First-principles data

We ran hybrid DFT (HSE06) on K4CuAgBi2 [C2/m] and found that its theoretical energy gap is 1.37 eV.

When MnS [I-4m2, No. 119] is calculated with r²SCAN+SOC, the theoretical energy gap is 1.69 eV.

We ran GW (G0W0 from r²SCAN) on wurtzite AlAs [P63mc, No. 186] and found that its theoretical energy gap is 2.57 eV. When AlAs (F-43m) is measured, the band gap is 2.16 eV.

We ran DFT (r2SCAN) on ZrMnAl2 [Cmcm] and found that its theoretical energy gap is 0.00 eV.

We ran hybrid DFT (HSE06) on PaTe2Cl2 [C2/m, No. 12] and found that its theoretical energy gap is 0.00 eV.

We ran r²SCAN+rVV10 on Fe5B2 [C2/c, No. 15] and found that its theoretical energy gap is 0.00 eV.

When Na10Co4O9 [P-1, No. 2] is calculated with hybrid DFT (HSE06), the theoretical energy gap is 3.12 eV.

We ran hybrid DFT (HSE06) on LaCeTiAlO6 [R3, No. 146] (remark: doubtful) and found that its theoretical energy gap is 2.10 eV.

When V2WBr12 [C2/m, No. 12] is calculated with hybrid DFT (HSE06), the theoretical energy gap is 1.62 eV.

We ran DFT-PBEsol on a slab cut parallel to the (110) plane of Nb5Pd4As4 (thickness of about 7 Å, with substitution of the outermost Pd by Au) and found that its theoretical energy gap is 0.00 eV.

When AgCu(SO4)2 [C2/m] is calculated with hybrid DFT (HSE06), the theoretical energy gap is 0.29 eV.

We ran hybrid DFT (HSE06) on NbRu2 [P63/mmc, No. 194] (fixed MoRu2 cell) and found that its theoretical energy gap is 0.00 eV.

We ran DFT (LDA) on monoclinic Ag2CO3 (uniaxial strain ∥ [001]: +1%) and found that its theoretical energy gap is 0.58 eV. Experiment gives unstrained Ag2CO3 (monoclinic, P21/m) a band gap of 2.36 eV (powder, UV-vis diffuse reflectance).

We ran hybrid DFT (HSE06) on NiMnAsO6 [P-31c, No. 163] and found that its theoretical energy gap is 0.00 eV.

When Pd2AlCu [Pmmm] (3 + 3 superlattice) is calculated with hybrid DFT (HSE06), the theoretical energy gap is 0.00 eV.

We ran OFR2 on Ba2CaO3 [P-3m1, No. 164] and found that its theoretical energy gap is 2.33 eV.

When Lu3BiSn4O14 [R-3m, No. 166] is calculated with hybrid DFT (HSE06), the theoretical energy gap is 4.41 eV.

When Ba12Ir2Au5 [C2/m, No. 12] is calculated with DFT (r2SCAN), the theoretical energy gap is 0.00 eV.

We ran HISS on Y2GaSi2 [P4/mbm, No. 127] and found that its theoretical energy gap is 0.00 eV.

We ran DFT (r2SCAN) on K2Cr2SnS6 [C2/m, No. 12] and found that its theoretical energy gap is 2.06 eV.

We ran hybrid DFT (HSE06) on LiFeGaF6 [P42nm] and found that its theoretical energy gap is 3.88 eV.

When ZnCoI4 [I41/a, No. 88] is calculated with r²SCAN+U+rVV10, the theoretical energy gap is 2.05 eV.

We ran r²SCAN+rVV10 on C16H12BClN2 [P21, No. 4] and found that its theoretical energy gap is 2.06 eV.

When NaInSe2 [P-3m1, No. 164] (-3% isotropic strain within the (0001) plane) is calculated with HISS, the theoretical energy gap is 2.29 eV.

We ran hybrid DFT (HSE06) on CsLi3Cl4 [Cmcm] and found that its theoretical energy gap is 6.77 eV.

We ran DFT (r2SCAN) on BaNiCuAl5 [Imm2, No. 44] and found that its theoretical energy gap is 0.00 eV.

We ran DFT (r2SCAN) on YAgAl3 [I4mm, No. 107] and found that its theoretical energy gap is 0.00 eV.

We ran hybrid DFT (HSE06) on Tl2In2SnCl6 [C2/m, No. 12] and found that its theoretical energy gap is 2.61 eV.

We ran DFT (r2SCAN) on W3MoS7O [Pm, No. 6] and found that its theoretical energy gap is 0.82 eV.

When HTT La2NiO4 is calculated with HISS, the theoretical energy gap is 3.25 eV. Measurements on La2NiO4 (I4/mmm) find a band gap of 4.0 eV (K2NiF4 type).

We ran HISS on hcp Al and found that its theoretical energy gap is 0.00 eV. In experiments on Al (phase not stated), the band gap is 0 eV (a metal, no gap).

We ran r²SCAN+rVV10 on K2Te [Fm-3m, No. 225] and found that its theoretical energy gap is 2.54 eV.